First-principles data

- MgCu4Bi (F-43m): r²SCAN volume per atom 15.3 Å³ per atom
- CaAl3 (Fm-3m): LDA volume per atom 19.3 Å³ per atom
- Ga3In2NAs4 (R3m): r²SCAN volume per atom 22.3 Å³ per atom
- Zn16Cu7Sc6 (Fm-3m): r²SCAN volume per atom 15.0 Å³ per atom
- La2S3 (Fddd): r²SCAN volume per atom 31.9 Å³ per atom; vs experiment: La2S3 (Pnma): volume 25.78 Å³/atom (diffraction)
- Ge5Si2C (P3m1): SevenNet-0 (machine-learned potential) volume per atom 19.4 Å³ per atom
- NbAgO3 (P2_1/c): r²SCAN volume per atom 12.5 Å³ per atom; vs experiment: NbAgO3 (Pbcm): volume 12.15 Å³/atom (292 K, diffraction)
- AlScYN3 (C2/m): MACE-MPA-0 (machine-learned potential) volume per atom 11.6 Å³ per atom